Cd5ZnSeS3Te2 (Cm), -3% biaxial strain in the (010) plane, other dimensions held by Stillinger-Weber (force field) (remark: without LO-TO splitting) -> highest-frequency Γ mode without LO–TO splitting 425 cm-1
triclinic SrV13O18 (strontium vanadium oxide) (P1) by r²SCAN+U -> hull distance 4 meV per atom, ρ_calc 5.09 g/cm3
orthorhombic Sc5GaSb3 (scandium gallium antimonide) (Pnma) by r²SCAN -> Sc–Ga nearest-neighbor distance 2.75 angstrom, Sc–Sb nearest-neighbor distance 2.92 angstrom
bilayer with LaOCl on top of ZrS2 by HSE06 with r²SCAN's spin-orbit shift -> computed energy gap of ZrS2 1.98 eV, computed energy gap of LaOCl 5.90 eV
hexagonal CoGeMn by r²SCAN -> cell length a 4.068 angstrom, lattice parameter c 5.324 angstrom, ρ_calc 8.116 g/cm3, mean nearest-neighbor separation 2.453 angstrom, shortest Co nearest-neighbour distance 2.349 angstrom, longest Co–neighbour distance in the first coordination sphere 2.700 angstrom; vs experiment: a = 4.087, c = 5.316 Å (hexagonal Ni2In-type, X-ray diffraction)
triclinic C13H11ClN2O2 (P-1) by r²SCAN+rVV10 -> hole mass along an axis tilted 9° from [101] 3.2 m_0, hole mass along an axis tilted 18° from [1−10] 21 m_0, hole mass along an axis tilted 34° from [110] 25 m_0
cubic Ni7Sn intermetallic (Fm-3m) by r²SCAN -> plasma energy 3.98 eV, RMS Fermi velocity 3.00 ×10⁵ m/s, figure of merit ρ0λ 11.7 ×10⁻¹⁶ Ω m², spin polarisation of the current 36 %
non-crystalline BSiAlON (15.7 at.% B, 15.2 at.% Si, 10.3 at.% Al, 37.6 at.% O and 21.2 at.% N) by r²SCAN+rVV10 (remark: a learned potential made the glass) -> volumetric mass density 2.534 g/cm3, Young modulus 108.776 GPa, cation coordination number (mean) 3.685, bond length averaged over all bonds 1.643 angstrom, formation energy E_f -2.127 eV per atom
cubic GdNi4In intermetallic (F-43m), (210) slab by r²SCAN -> surface energy 1.74 J/m²
cubic Ga3Sn intermetallic (Pm-3m) by LDA (remark: doubtful) -> N(E) within ~0.2 eV of EF 0.354 states/eV per atom, mean magnitude of the group velocity on the Fermi surface 13.51 10⁵ m/s
rhombohedral BaPb4Cl10 (barium lead chloride) (R-3m) by r²SCAN + SOC -> SOC-induced valence-band spin splitting 0.00 meV, spin-splitting coefficient αVB 0.00 eV Å, conduction-band spin splitting 0.00 meV, linear spin-splitting coefficient of the conduction band 0.00 eV Å
monoclinic GeNaNbO5 (P21/c) by r²SCAN -> ⟨q_Bader⟩(Na) 0.90 e, ⟨q_Bader⟩(Ge) 2.50 e, ⟨q_Bader⟩(Nb) 2.92 e, ⟨q_Bader⟩(O) -1.26 e
tetragonal Fe5Co4 intermetallic (I4/mmm) by r²SCAN + SOC -> local orbital moment on Co for spin quantisation along the c axis 0.066 Bohr magnetons, orbital contribution to the Co magnetic moment with spins oriented along the a axis 0.064 Bohr magnetons
hexagonal V2CoNiSi2 (vanadium cobalt nickel silicide) (P-6m2), superlattice period 1 + 1 by RPA@r²SCAN -> enthalpy of formation -0.43 eV per atom
P4/nmm BaHfN2(001) with a P63/mmc AuSn(10-11) overlayer by r²SCAN+rVV10 (remark: this method failed a lab check: work of separation) -> work of interfacial separation 1.34 J/m²
monoclinic Cs3PuO4(OH)2·3H2O (C2/c) by r²SCAN shifted to the HSE06 gap -> refractive index in the long-wavelength limit 1.71, electronic part of the relative permittivity (εel) 2.93, index of refraction n for 589 nm light 1.74, birefringence Δn at long wavelengths 0.143, birefringence Δn at 589 nm 0.157, Abbe value 30